At the hybrid DFT (HSE06) level, Li3Ni2RuO6 (C2/m) shows a theoretical band gap of 1.9 eV. At the hybrid DFT (HSE06) level, PbGe₂O₆ (P321) shows a theoretical band gap of 1.9 eV. At the hybrid DFT (HSE06) level, a disordered solid solution of AlAs₀.₃₆₄Sb₀.₆₃₆ (F4̄3m) shows a theoretical band gap of 1.8 eV. At the r2SCAN+U level, SrCr₃B₄O₁₂ (R32) shows a theoretical band gap of 0.0 eV. According to hybrid DFT (HSE06), Ca2Co2GeC (Immm) has a theoretical band gap of 0.0 eV. According to DFT (r2SCAN), sulvanite VCu₃S₄ (P4̄3m) has a theoretical band gap of 1.2 eV. When it is measured, the band gap is 1.3 eV (infrared absorption edge). According to DFT (r2SCAN), IrBa₃O₆ (C2/m) has a theoretical band gap of 0.8 eV. At the DFT (r2SCAN) level, Ga₃InP₄ (Amm2) shows a theoretical band gap of 1.5 eV. At the hybrid DFT (HSE06) level, Cd₃BeTe₄ (I4̄2m) shows a theoretical band gap of 2.0 eV. At the DFT (r2SCAN) level, Sn₄Ti₇ (R3̄m) shows a theoretical band gap of 0.0 eV. At the DFT (PBEsol) level, Al₃BN₂P₂ (P4̄m2) (under biaxial strain of +0.8% in the (001) plane) shows a theoretical band gap of 0.4 eV. At the hybrid DFT (HSE06) level, alpha-WCl₆ shows a theoretical band gap of 2.6 eV.